P6_3/mcm Nb5N6(10-10) on top of F-43m ZnS(100) was studied in r²SCAN+rVV10, where its shortest interatomic distance across the interface equals 2.22 Å and its interfacial dipole shift equals -0.58 eV.
Cs3Au2I (P4/mmm) was studied in r²SCAN, where its direction-averaged hole mass mh (harmonic mean) equals 0.410 m_e, its VRH shear modulus G equals 7.96 GPa, its Young's modulus (Voigt–Reuss–Hill average) equals 19.85 GPa, its elastic stiffness c11 equals 24.00 GPa and its elastic stiffness c12 equals 7.89 GPa.
Within HSE, dicalcium diarsenate (P-1, No. 2) is found to have a calculated minimum vertical gap between the valence and conduction bands of 5.66 eV and a calculated band gap including spin-orbit coupling of 5.54 eV.
The (0001) face of Ba3Au2 (R-3, No. 148) (top layer Ba, then 3 Ba) was studied in r²SCAN, where its electron work function equals 2.37 eV.
ZrNb7 (R-3m, No. 166) was studied in PBEsol+DMFT at 600 K with a fixed double counting, paramagnetic, where its energy gap from paramagnetic DMFT equals 0.0 eV, its ratio of the DMFT effective mass to the band mass equals 1.09, its Sommerfeld coefficient γ per formula unit from DMFT equals 34.0 mJ/(mol K²), its DMFT instantaneous local magnetic moment equals 1.747 μ_B and its DMFT local moment m_loc on long timescales equals 0.14 μ_B.
Within r²SCAN+rVV10, amorphous Si0.51Ti0.25La0.18Zr0.06Ox (remark: a learned potential made the glass) is found to have a harmonic specific heat at 500 K of 0.695 J g⁻¹ K⁻¹ and a harmonic specific heat at 600 K of 0.730 J g⁻¹ K⁻¹.
Within r²SCAN, Ca3InN3 (P6_3/m, No. 176) is found to have a bulk modulus K of 80 GPa.
Cd2Be2SSe3 (Amm2, No. 38) was studied in PET-MAD-S 1.6 (machine-learned potential), where its lowest ω_opt(Γ) (< 0 if imaginary) equals 46.04 cm-1.
Within r²SCAN, CuAu3Al (Cmcm, No. 63) is found to have a calculated band gap including spin-orbit coupling of 0.00 eV.
A Cl vacancy in C14H14Cl2N4Zn (P2_1, No. 4) (site 2a at 0.08 0.18 0.37) was studied in DD-RSH-CAM, where its (+1/0) defect level above the top of the valence band equals 4.39 eV, its (+1/0) defect level below the bottom of the conduction band equals 2.61 eV, its (0/-1) defect level above the top of the valence band equals 5.40 eV and its (0/-1) defect level below the bottom of the conduction band equals 1.59 eV.
Within GGA-PBEsol, scheelite-type CaMoO4 (I41/a) (-1% biaxial strain in the (001) plane) is found to have a V/N of 12.6 Å³/atom. As measured, unstrained CaMoO4 (I41/a) has a volume of 12.98 Å³/atom (diffraction).
Within r²SCAN, jeremejevite Al6(BO3)5F3 (at 600 K) is found to have a cubic force at classical thermal amplitudes (% of harmonic) of 16, a percent 4-phonon contribution to τ⁻¹ of heat-carrying phonons of 5 and a percent of lattice heat conduction due to interband phonon tunneling of 20.